DFT results

formula	space group	case	method	remark	result	measured
As4Ba3Ca3P2	P-62m, no. 189	-	r²SCAN+rVV10 and r²SCAN	-	max. longitudinal piezo coefficient e 0.26 C/m2; maximum longitudinal piezoelectric coefficient d_33* 6.4 pC/N; maximum piezoelectric strain constant in shear 12.8 pC/N; magnitude of d_h 0.0 pC/N; maximum longitudinal piezoelectric voltage coefficient 65.2 mV m/N; maximum thickness-mode electromechanical coupling coefficient k_t² 1.0 %	-
magnesium sulfide–MgS0.25Se0.75 heterointerface, coherently strained to (001)-oriented GaAs	-	-	HSE06+SOC	-	CBO (second layer relative to the first layer) -0.125 eV; theoretical E_g(first layer) 4.53 eV; theoretical E_g(second layer) 3.57 eV	-
La4MgZn2	R-3m, no. 166	-	r2SCAN	-	cell volume per atom 29.6 Å^3/atom	-
Cu4MgSn	F-43m, no. 216	-	r2SCAN	-	unscreened plasma energy ħω_pl 4.3 eV; ⟨v_F²⟩^(1/2) 0.83 ×10⁶ m/s; electron–phonon coupling-weighted log-average phonon energy ħω_log 13 meV; Allen–Dynes root-mean-square phonon frequency ω_2 17 meV; EPC constant λ × second moment of the phonon energy ⟨ω²⟩ 40 meV²; phonon energy at 50% of the integrated e-ph coupling strength λ 13 meV	-
Cr3RhP4	Pm	-	r2SCAN	-	bulk modulus B 111 GPa	-
AlCu2InSe4	I-42m, no. 121	-	r2SCAN	-	shortest Al–Se bond length 2.41 Å; shortest Cu–Se bond length 2.42 Å; shortest In–Se bond length 2.62 Å	-
S5WZr	Pc, no. 7	-	r²SCAN+rVV10	-	theoretical direct band gap 1.00 eV	-
Al9B2CrO18	P1, no. 1	-	HSE06	-	clamped-ion dielectric permittivity ε(∞) 2.65; index of refraction 1.63; n_max − n_min 0.038; reflectance in the transparent region below the gap 0.057; α_e 28.1 Å³ per formula unit	-
GaRh5Ta2	Pbam, no. 55	-	r2SCAN	-	magnitude of e²qQ/h at the Ga site 17.8 MHz; maximum gallium nuclear quadrupole resonance (NQR) frequency 8.95 MHz	-
GdCr3(BO3)4 (gadolinium chromium borate)	R32, no. 155	temp. 600 K	r²SCAN+U	-	median free path of the heat carriers 7.2 nm; κ-weighted median phonon speed 2.9 km s⁻¹; median lifetime of the phonons responsible for heat conduction 2.6 ps	-
CuTe2Y	P3m1, no. 156	-	r2SCAN	-	bulk modulus B 54 GPa	-
LuTe2Tl	R-3m, no. 166	point defect V(Tl), at the chemical potential limit most favorable to the defect	r²SCAN+rVV10 with HSE06 band edges	Its formation energy is below zero at every Fermi level, so either the crystal takes up this defect in bulk, or a competing phase that would limit it isn't listed	defect formation enthalpy with the Fermi energy at midgap -0.77 eV	-
La6RuRhPt2	R3	-	r2SCAN	-	per-atom electron population of the occupied La(5d) states 2.0; centre of gravity of the occupied La 5d states with respect to the Fermi energy -2.17 eV; per-atom electron population of the occupied La(4f) states 0.2; centre of gravity of the occupied La 4f states with respect to the Fermi energy -2.17 eV; per-atom electron population of the occupied Ru(4d) states 7.5; centre of gravity of the occupied Ru 4d states with respect to the Fermi energy -1.95 eV	-
SrP15	P-1	-	r²SCAN+rVV10	-	bulk layer spacing d 11.18 Å; nearest atom-pair distance across the interlayer gap 3.11 Å	-
Ca3Ga2Al9	Immm	-	r2SCAN	-	elastic stiffness C44 38.4 GPa; elastic stiffness C55 34.9 GPa; elastic stiffness C66 29.3 GPa	-
C4H3Cl2NS	P21/c	-	r²SCAN+rVV10	-	cell volume per atom 14.0 Å^3/atom	volume 15.05 Å³/atom (293 K, diffraction)